## zircon (ZrSiO₄)
r²SCAN results
average volume per atom: 11 Å³ per atom
measured: volume = 10.95 Å³/atom (diffraction)

## cubic barium aluminum tantalate in Fm3̄m
GW (G0W0 from r²SCAN) results
theoretical energy gap: 5.7 eV

## fcc Pt (100)/tetragonal MnGa (001) stack
r²SCAN+rVV10 results
ideal work of separation (W_sep): 6.12 J m-2
minimum distance across the interface d_min: 2.66 angstrom

## monoclinic NbNiPt in C2/c, +1.5% biaxial strain in the (001) plane
PET-MAD-S 1.6 (machine-learned potential) results
lowest optical phonon frequency at Γ (imaginary shown as negative): 91.36 1/cm

## monoclinic C₁₀H₁₀Cl₄MnN₂ in C2/c
r²SCAN+rVV10 results
highest spin moment in any atom-centred sphere: 4.42 μB

## triclinic Mn₂P₃O₁₀ in P1̄
HSE06 results
max abs(m) in Mn atomic spheres: 4.12 μB

## cubic YNi₃Co₄O₁₂ in Im3̄
r²SCAN+U results
slope of Eg versus pressure: 1.5 meV/GPa
theoretical dE_g/d ln V: -0.33 eV
theoretical aV (lowest direct gap): -0.41 eV
d ln μ/d ln V of the magnetic moment μ: 3.35
K: 221 GPa

## hexagonal Zr₃RhFe₂Al₃ in P6̄2m
PBEsol results
lowest optical phonon frequency at Γ (imaginary shown as negative): 126.4 1/cm